Task: estimate the r2SCAN+rVV10 result for C14H10O2N4 (P-1).
Answer: average volume per atom 9.4 Å^3/atom
As measured, C14H10O2N4 (P-1) has a volume of 10.11 Å³/atom (294 K, diffraction).

Task: estimate the r2SCAN meta-GGA result for TiNb8 (I4/mmm).
Answer: average volume per atom 17.9 Å^3/atom

Q: What does r2SCAN+rVV10 give for IrTe2 (C2)?
A: The average volume per atom is 24.4 Å^3/atom.
In experiments on it, the volume is 23.77 Å³/atom (100 K, diffraction).

Q: What does PET-MAD-S 1.6 (machine-learned potential) give for TaTiW4 (C2/m) (+1.6% uniaxial strain along [010])?
A: The average volume per atom is 16.4 Å^3/atom.

Q: What does DFT (PBEsol) give for TaRu5Si4 (P4/mmm) ((110)-plane biaxial strain: +0.75%)?
A: The average volume per atom is 13.0 Å^3/atom.

Task: estimate the SG4 result for HfTa3V4 (P4/mmm).
Answer: average volume per atom 15.9 Å^3/atom

Q: What does PBEsol+SOC give for HfPd (P4/nmm)?
A: The average volume per atom is 17.7 Å^3/atom.

Q: What does N12 give for CsB2NbO6 (R-3m)?
A: The average volume per atom is 14.3 Å^3/atom.
Measurements on CsB2NbO6 (Pmn21) find a volume of 14.58 Å³/atom (diffraction).

Task: estimate the rigid-ion Morse (force field) result for Sc4TiO8 (C2/m) (+0.75% biaxial strain in the (010) plane) (remark: doubtful: it relaxed to a cell whose proportions differ from the given one's by over 8%).
Answer: average volume per atom 13.4 Å^3/atom

Q: What does optB86b-vdW give for Bi2GeTe4 (R-3m)?
A: The average volume per atom is 32.4 Å^3/atom.
Measurements on Bi2GeTe4 (R-3m) find a volume of 29.61 Å³/atom (diffraction).

Q: What does r2SCAN+U give for NiPtNbO6 (P42nm)?
A: The average volume per atom is 11.0 Å^3/atom.

Task: estimate the r2SCAN meta-GGA result for DyPtSi (Pnma).
Answer: average volume per atom 18.5 Å^3/atom
Measurements on DyPtSi (Pnma) find a volume of 18.26 Å³/atom (diffraction).

Q: What does optB88-vdW give for VIr2Rh (P4/mmm) (+1% biaxial strain in the (110) plane)?
A: The average volume per atom is 14.2 Å^3/atom.

Q: What does r2SCAN meta-GGA give for Ho4Ir7Ge6 (Im-3m)?
A: The average volume per atom is 17.0 Å^3/atom.

Task: estimate the PET-OMat-S (machine-learned potential) result for CoPdCu2In (P3m1) (remark: not the ground state).
Answer: average volume per atom 15.5 Å^3/atom

Q: What does PET-MAD-S 1.6 (machine-learned potential) give for Cs3RbBr4F4 (Amm2)?
A: The average volume per atom is 30.1 Å^3/atom.